Simulation summary

r2SCAN+rVV10 gives KHI [R3m, no. 160] an energy above hull (E_hull) of 7 meV/atom, an E_coh per atom of 2.69 eV/atom, a volumetric mass density of 3.12 g/cm3 and a heat of formation with spin-orbit effects included of -1.114 eV/atom.
r2SCAN+rVV10 predicts that stannite-type Cu2ZnGeTe4 (temp. 300 K) has a lattice component of thermal conductivity (κ_l) of 11 W/(m·K), a k_L (no isotope scattering) of 11 W/(m·K), a phonon thermal conductivity κ_ph in grains of size 100 nm of 4.7 W/(m·K), a phonon thermal diffusivity D_ph of 7.2 mm²/s, a constant-volume volumetric heat capacity ρc_v of 1.49 MJ/(m³ K) and a heat-capacity-weighted phonon–phonon linewidth in per cent of frequency of 1.1. In the lab, it shows a thermal conductivity of 3.8 W/(m K) (295 K, less the electrons' part, room-temperature lattice conductivity).
r2SCAN gives K5ScO4 (potassium scandium oxide) [Pmmn, no. 59] (temp. 300 K) a lattice component of thermal conductivity (κ_l) of 2.0 W/(m·K), a k_L (no isotope scattering) of 2.0 W/(m·K), a phonon thermal conductivity κ_ph in grains of size 100 nm of 1.6 W/(m·K), a phonon thermal diffusivity D_ph of 1.1 mm²/s, a constant-volume volumetric heat capacity ρc_v of 1.78 MJ/(m³ K) and a heat-capacity-weighted phonon–phonon linewidth in per cent of frequency of 5.0.
r2SCAN gives the Ni-Pt-Al compound Ni5PtAl6 [Cmmm, no. 65] a bulk elastic modulus of 181 GPa.